Calculated properties

Ca3Al2Si3O12 (Ia-3d)
functional: HSEsol
Debye temperature: 836 K
experiment: Debye temperature 824 K (grossular garnet, 300 K)

hexagonal magnesium diboride
functional: HSEsol
Debye temperature: 1074 K
experiment: Debye temperature 920 K (calorimetric, effective value from 300 K specific heat)

B1 sodium fluoride
functional: HSEsol
Debye temperature: 496 K
experiment: Debye temperature 492 K (NaCl structure, from elastic constants, near 0 K)

Pb$_{2}$Pd (I4/mcm)
functional: HSE06+D3
Debye temperature: 175 K
experiment: Debye temperature 152 K (calorimetric, low-temperature specific heat)

Zn$_{2}$FeHf$_{6}$ (P$\bar{6}$2m)
functional: DFT (r2SCAN)
remark: metallic, and in good metals electrons carry most of the heat
Debye temperature: 238 K
minimum lattice thermal conductivity: 0.59 W/(m K)

α-titanium (P6$_{3}$/mmc)
functional: r²SCAN0
Debye temperature: 554 K
experiment: Debye temperature 420 K (α, calorimetric)